DFT results

| Compound | Symmetry | System | Functional | Remark | Calculated band gap [eV] | measured |
|---|---|---|---|---|---|---|
| Co5P2Pa | Immm | - | DFT-r2SCAN | - | 0.00 | - |
| Ga4Si | C2/m | - | DFT-r2SCAN | - | 0.00 | - |
| AuBiPt | F-43m | - | DFT-HSE06 | - | 0.00 | - |
| AlCu2O4Rh | P-3m1 | - | r2SCAN+U | - | 1.65 | - |
| Al2InN4Y | P3m1 | - | M06-2X | - | 5.18 | - |
| AgBaSb | P63/mmc | - | PBE0 | doubtful: the k-mesh, or the interpolation on it, may be too coarse | 1.27 | - |
| Rh2Si2U | Fmmm | under biaxial strain of +1.5% in the (110) plane | DFT-r2SCAN | - | 0.00 | - |
| Li2Sn2Zn | I41/amd | - | DFT-r2SCAN | - | 0.00 | - |
| Be2Cs2HgI6 | P-1 | - | r2SCAN+rVV10 | - | 3.77 | - |
| Cs2O13V5 | I4mm | - | r2SCAN+U | - | 1.46 | - |
| Al3AsSb2 | I-4m2 | uniaxial strain ε = -1.5% along [001] | DFT-HSE06 | - | 1.60 | - |
| CrF6Fr2Rb | Fm-3m | - | DFT-HSE06 | - | 5.93 | - |
| Bi2CuDy | P4/nmm | - | DFT-r2SCAN | 4f levels left out | 0.00 | - |
| FeSbZn | P4/nmm | - | DFT-HSE06 | - | 0.00 | - |
| BiBr6CsIn2 | R3 | - | DFT-HSE06 | - | 2.26 | - |
| ZrAl3-type Pd3In | I4/mmm | +2% biaxial strain in the (100) plane | DFT-r2SCAN | - | 0.00 | - |
| GeS6Y3 | Cmc21 | - | DFT-HSE06 | - | 0.00 | - |
| mercury(II) molybdate (HgMoO4) | C2/c | - | r2SCAN0 | - | 4.58 | - |
| Ag3AuBa2Ge4 | P-4m2 | - | DFT (LDA) | - | 0.00 | - |
| BaCu2Pd3 | P6/mmm | - | DFT-r2SCAN | - | 0.00 | - |
| Mg2STe | Pmc21 | - | SCAN0 | - | 4.01 | - |
| Al5AsN2P2 | I-4m2 | - | DFT-r2SCAN | - | 1.50 | - |
| GeRu | Pm-3m | - | DFT-r2SCAN | - | 0.00 | GeRu (B20 cubic, P213): band gap = 0.15 eV (ceramic, electrical resistivity) |
| Cd3GaIn2P3Se3 | Cm | - | AM05 | - | 0.67 | - |
| GeLaMn | Pmmn | 90° magnetic spiral | DFT-HSE06 | - | 0.00 | - |
| Br2GaI | C2/m | - | LDA+SOC | - | 2.14 | - |
| C4H10O | P1 | at 6 GPa | DD-PBE0 | - | 10.01 | - |
| FrHCl2 | Immm | - | r2SCAN+rVV10 | - | 5.64 | - |
| CaGeZn | P63/mmc | - | DFT-HSE06 | - | 0.00 | - |
| FrKBr2 | R-3m | - | DFT-HSE06 | - | 5.07 | - |
| AlMnO5Si | Pnnm | - | r2SCANh | - | 3.21 | - |
| Fr2PtI6 | Fm-3m | - | DFT-HSE06 | - | 1.24 | - |